DFT results

Pb3Te2Br2 in R-3m by r2SCAN with spin-orbit coupling => r2SCAN+SOC band gap 0.73 eV
bismuth telluroiodide in P3m1, no. 156 by r2SCAN with spin-orbit coupling => r2SCAN+SOC band gap 0.24 eV; vs experiment: band gap = 0.36 eV (trigonal polar layered, optical spectroscopy)
HgZnGeSe₄ in I4̄, no. 82 by r2SCAN with spin-orbit coupling => r2SCAN+SOC band gap 1.02 eV